First-principles data

Rh$_{2}$Dy$_{5}$O$_{12}$ [C2/m] by hybrid DFT (HSE06) (remark: 4f levels left out) → calculated minimum direct band gap 0.83 eV
CaBaSe$_{2}$ [R$\bar{3}$m] by r2SCAN+rVV10 → calculated minimum direct band gap 2.76 eV
Rb$_{2}$CsI$_{2}$Br [I4/mmm] by hybrid DFT (HSE06) → calculated minimum direct band gap 4.92 eV, calculated band gap including spin-orbit coupling 4.59 eV, calculated lowest direct bandgap including spin-orbit interaction 4.59 eV
C$_{12}$H$_{16}$OSi [P2$_{1}$] by hybrid DFT (HSE06) → calculated minimum direct band gap 3.93 eV, calculated band gap including spin-orbit coupling 3.93 eV
TlCO3 [R-3] by hybrid DFT (HSE06) → calculated minimum direct band gap 3.86 eV, calculated band gap including spin-orbit coupling 3.03 eV, calculated lowest direct bandgap including spin-orbit interaction 3.87 eV
beta-PtI2 [P21/c] by r2SCAN+rVV10 → calculated minimum direct band gap 1.31 eV, calculated band gap including spin-orbit coupling 1.18 eV
CeTl$_{2}$F$_{6}$ [Immm] by hybrid DFT (HSE06) → calculated minimum direct band gap 2.65 eV, calculated band gap including spin-orbit coupling 2.55 eV, calculated lowest direct bandgap including spin-orbit interaction 2.55 eV
GaBe$_{2}$CuS$_{4}$ [I$\bar{4}$] by hybrid DFT (HSE06) → calculated minimum direct band gap 3.38 eV
cadmium orthovanadate [P2$_{1}$] by hybrid DFT (HSE06) → calculated minimum direct band gap 4.45 eV, calculated band gap including spin-orbit coupling 4.36 eV
Ga2Al3BiSb3As [P1] by DFT (r2SCAN) → calculated minimum direct band gap 1.03 eV, calculated band gap including spin-orbit coupling 0.77 eV
Ga$_{2}$Mg$_{2}$SrN$_{4}$ [Cm] by hybrid DFT (HSE06) → calculated minimum direct band gap 2.99 eV, calculated band gap including spin-orbit coupling 2.98 eV
tin(IV) sulfide [Fd$\bar{3}$m] by GW (G₀W₀@r2SCAN) → calculated minimum direct band gap 2.43 eV, quasi-particle pole strength at the valence band top 0.75, renormalisation factor Z at the conduction-band minimum 0.79, calculated band gap including spin-orbit coupling 2.31 eV, calculated lowest direct bandgap including spin-orbit interaction 2.42 eV; vs experiment: SnS2 (P-3m1): smallest direct gap = 2.88 eV (optical measurement); SnS2 (berndtite, P-3m1): band gap = 2.1 eV
V$_{3}$TlO$_{8}$ [P2$_{1}$/m] by hybrid DFT (HSE06) → calculated minimum direct band gap 2.86 eV
AgAuAs2Te2 [Cc] by hybrid DFT (HSE06) → calculated minimum direct band gap 1.00 eV
NbGd$_{2}$KO$_{6}$ [C2/m] by hybrid DFT (HSE06) → calculated minimum direct band gap 5.35 eV
Ba2CeTa2N6 [I4/mmm] by hybrid DFT (HSE06) → calculated minimum direct band gap 1.92 eV, calculated band gap including spin-orbit coupling 1.61 eV, calculated lowest direct bandgap including spin-orbit interaction 1.88 eV
CdHgO$_{2}$ [C2/m] by hybrid DFT (HSE06) → calculated minimum direct band gap 1.99 eV
V(BF4)2 [C2/c] by r2SCAN+U → calculated minimum direct band gap 3.97 eV
tetragonal AuCsI$_{3}$ perovskite by B3LYP → calculated minimum direct band gap 2.01 eV; vs experiment: band gap = 1.31 eV
NpHTeI [R3m] by hybrid DFT (HSE06) → calculated minimum direct band gap 0.55 eV
pentacene [P2$_{1}$] by hybrid DFT (HSE06) → calculated minimum direct band gap 2.97 eV, calculated band gap including spin-orbit coupling 2.97 eV; vs experiment: optical gap = 3.2 eV (20 K, transmission EELS)
NbLiO$_{2}$F$_{2}$ [P2$_{1}$] by r2SCANh → calculated minimum direct band gap 4.58 eV, calculated band gap including spin-orbit coupling 4.53 eV, density 4.16 g/cm³, energy above the convex hull of competing phases 46 meV/atom
AuAgBaGeSe$_{4}$ [C2] by hybrid DFT (HSE06) → calculated minimum direct band gap 0.82 eV, calculated band gap including spin-orbit coupling 0.80 eV, calculated lowest direct bandgap including spin-orbit interaction 0.80 eV
Sn$_{2}$CsBr$_{5}$ [I4/mcm] by hybrid DFT (HSE06) → calculated minimum direct band gap 3.30 eV, calculated band gap including spin-orbit coupling 3.02 eV, calculated lowest direct bandgap including spin-orbit interaction 3.19 eV; vs experiment: band gap = 3.3 eV (powder, diffuse reflectance), optical gap = 3.3 eV (powder, diffuse reflectance)
C$_{8}$H$_{7}$CdFO$_{6}$ [P$\bar{1}$] by hybrid DFT (HSE06) → calculated minimum direct band gap 4.68 eV, calculated band gap including spin-orbit coupling 4.63 eV
HgCd2O3 [R-3m] by hybrid DFT (HSE06) → calculated minimum direct band gap 1.48 eV, calculated band gap including spin-orbit coupling 1.34 eV
C3H4CdIN3S [P21/c] by hybrid DFT (HSE06) → calculated minimum direct band gap 4.67 eV, calculated band gap including spin-orbit coupling 4.61 eV, calculated lowest direct bandgap including spin-orbit interaction 4.61 eV
AlZn$_{2}$CuS$_{4}$ [P$\bar{4}$2m] by hybrid DFT (HSE06) → calculated minimum direct band gap 2.79 eV, density 3.76 g/cm³, energy above the convex hull of competing phases 9 meV/atom
ThNaKBr$_{6}$ [P$\bar{3}$1c] by hybrid DFT (HSE06) → calculated minimum direct band gap 5.68 eV, calculated band gap including spin-orbit coupling 5.53 eV, calculated lowest direct bandgap including spin-orbit interaction 5.53 eV
C$_{12}$H$_{8}$CoN$_{10}$ [C2/m] by hybrid DFT (HSE06) → calculated minimum direct band gap 3.10 eV
lanthanum pentaphosphide [P2$_{1}$/m] by hybrid DFT (HSE06) → calculated minimum direct band gap 0.68 eV, calculated band gap including spin-orbit coupling 0.60 eV
Sc$_{2}$CaTe$_{4}$ [P2/m] by DFT (r2SCAN) → calculated minimum direct band gap 0.52 eV